Simulation summary

r2SCAN+D4 gives CdXe2Br2 (P-3m1, no. 164) a volume of 39.7 Å³ per atom. DFT-r2SCAN predicts that ArCsZnCl3 (Cc) has a volume of 31.5 Å³ per atom. PET-MAD-S 1.6 (machine-learned potential) gives CaF2 (Fm-3m) a volume of 13.5 Å³ per atom. When it is measured, the volume is 13.50 Å³/atom (100 K, diffraction). DFT-PBEsol predicts that fluorite CdF2 (+0.8% biaxial strain in the (001) plane) has a volume of 13.1 Å³ per atom. Experiment gives unstrained CdF2 (Fm-3m) a volume of 13.03 Å³/atom (diffraction).